crystal & symmetry & functional & result & measured \\
\hline
stibivanite-2M (VSb2O5) & - & r2SCAN+U & elastic tensor component C11 93.1 GPa; elastic tensor component C12 3.7 GPa; elastic tensor component C13 -7.9 GPa; elastic tensor component C22 28.2 GPa; elastic tensor component C23 26.1 GPa; elastic tensor component C33 136 GPa & - \\
CoCrSbO6 & P42nm & r2SCAN+U & elastic tensor component C11 290 GPa; elastic tensor component C12 189 GPa; elastic tensor component C13 147 GPa; elastic tensor component C33 475 GPa; elastic tensor component C44 92.0 GPa; elastic tensor component C66 232 GPa & - \\
TlScSe2 & P63/mmc & DFT (r2SCAN) & magnetic moment 0.00 μB/atom & - \\
C-type lutetium oxide & - & hybrid DFT (HSE06) & HSE06 bulk modulus 159 GPa; elastic shear modulus μ at the HSE06 level 75 GPa; modulus of elasticity (HSE06) 195 GPa & bulk modulus 144 GPa (powder, equation of state), shear modulus 69.31 GPa (Mn2O3 type, polycrystal, 293 K, 96% dense, resonance), Young's modulus 178 GPa (ceramic) \\